Calculated properties

According to GGA-PBEsol, HfTaC (space group R3m) (remark: without LO-TO splitting) has a highest Γ-point phonon frequency of 659 1/cm.
At the r²SCAN level, Li2B4O7 (space group I41cd) (remark: without LO-TO splitting) shows a highest Γ-point phonon frequency of 1506 1/cm. In experiments on it, the highest zone-centre phonon is 1428 cm⁻¹ (Raman scattering).
At the GGA-PBEsol level, potassium tetrafluoroargentate (KAgF4) (space group I4/mcm) (remark: without LO-TO splitting) shows a highest Γ-point phonon frequency of 588 1/cm.
At the GGA-PBEsol level, rock-salt tantalum monocarbide (remark: without LO-TO splitting) shows a highest Γ-point phonon frequency of 566 1/cm.
According to LDA, TiTaCN (space group P4/mmm) (remark: without LO-TO splitting) has a highest Γ-point phonon frequency of 637 1/cm.
At the PET-OMAD-S (machine-learned potential) level, calcium subnitride (Ca2N) (space group R-3m) (+1.5% biaxial strain parallel to (0001), zero out-of-plane strain) (remark: without LO-TO splitting) shows a highest Γ-point phonon frequency of 387 1/cm.
According to GGA-PBEsol, SrIr2 (space group Fd-3m) (remark: without LO-TO splitting) has a highest Γ-point phonon frequency of 197 1/cm.
According to PET-OMAD-S (machine-learned potential), B1 zirconium mononitride (external pressure of 5 GPa) (remark: without LO-TO splitting) has a highest Γ-point phonon frequency of 524 1/cm.
At the r²SCAN level, Th(CN2)2 (space group P4/mmm) (remark: without LO-TO splitting) shows a highest Γ-point phonon frequency of 2088 1/cm.
At the GGA-PBEsol level, pyrite iron disulphide (space group Pa-3) (external pressure of 20 GPa) (remark: without LO-TO splitting) shows a highest Γ-point phonon frequency of 501 1/cm. Measurements on FeS2 (pyrite, cubic, Pa-3) at ambient pressure find a highest zone-centre phonon of 430 cm⁻¹ (single crystal, 300 K, micro-Raman).
According to PET-OMat-S (machine-learned potential), RuCoSi2 (ruthenium cobalt silicide) (space group P4/mmm) (remark: without LO-TO splitting) has a highest Γ-point phonon frequency of 454 1/cm.
According to MACE-MPA-0 (machine-learned potential), rutile FeF2 (space group P42/mnm) (remark: without LO-TO splitting) has a highest Γ-point phonon frequency of 397 1/cm. Measurements on it find a highest zone-centre phonon of 496 cm⁻¹ (polarized Raman scattering at room temperature).
According to r²SCAN+rVV10, BiS5SbZr (space group Cm) (remark: without LO-TO splitting) has a highest Γ-point phonon frequency of 324 1/cm.
According to GGA-PBEsol, frohbergite (iron ditelluride) (remark: without LO-TO splitting) has a highest Γ-point phonon frequency of 278 1/cm.
At the PBEsol+D3(BJ) level, zinc-blende indium(III) phosphide (space group F-43m) (remark: without LO-TO splitting) shows a highest Γ-point phonon frequency of 306 1/cm. In the lab, it shows a highest zone-centre phonon of 304 cm⁻¹ (at room temperature, by Raman scattering, on a single crystal).
At the GGA-PBEsol level, β-silver(I) iodide (space group P6_3mc) (external pressure of 4 GPa) (remark: without LO-TO splitting) shows a highest Γ-point phonon frequency of 152 1/cm. Measurements on AgI (P63mc) find a highest zone-centre phonon of 112 cm⁻¹ (nanostructure, Raman scattering).